First-principles data

- TiAl2 (Fm-3m): revPBE theoretical band gap 0.00 eV
- Mo2 Ti1 (#139): PBEsol theoretical band gap 0.00 eV
- hcp Re (#194): PBE theoretical band gap 0.00 eV [experiment: band gap = 0 eV (a metal, no gap)]
- Cs2 I6 Li1 Y1 (#225): HSE06 theoretical band gap 3.98 eV
- IrPd3 (Pm-3m): PBEsol theoretical band gap 0.00 eV
- Li1 Mo2 Na3 O8 (#15): DD-r2SCANH with spin-orbit coupling theoretical band gap 7.82 eV
- Th2GeN6Te (R-3): r²SCAN theoretical band gap 0.83 eV
- Hf1 O4 Zr1 (#115): vdW-DF-cx theoretical band gap 4.16 eV
- Rb1 S1 (#64): HSE06 theoretical band gap 3.04 eV
- As2 Pd2 Sr1 (#69): PBE theoretical band gap 0.00 eV [experiment: As2 Pd2 Sr1 (ThCr2Si2 type, collapsed tetragonal, I4/mmm): band gap = 0 eV (a metal, no gap)]
- InGa3N4 (Pm): HSE06@PBE theoretical band gap 1.90 eV [experiment: InGa3N4 (alloy, P63mc): band gap = 2.55 eV (film, 105 nm, 295 K, optical transmission)]
- Ba2 O6 Ta1 Y1 (#87): DD-r2SCANH with spin-orbit coupling theoretical band gap 5.98 eV [experiment: Ba2 O6 Ta1 Y1 (Fm-3m): band gap = 4.6 eV (powder, diffuse reflectance)]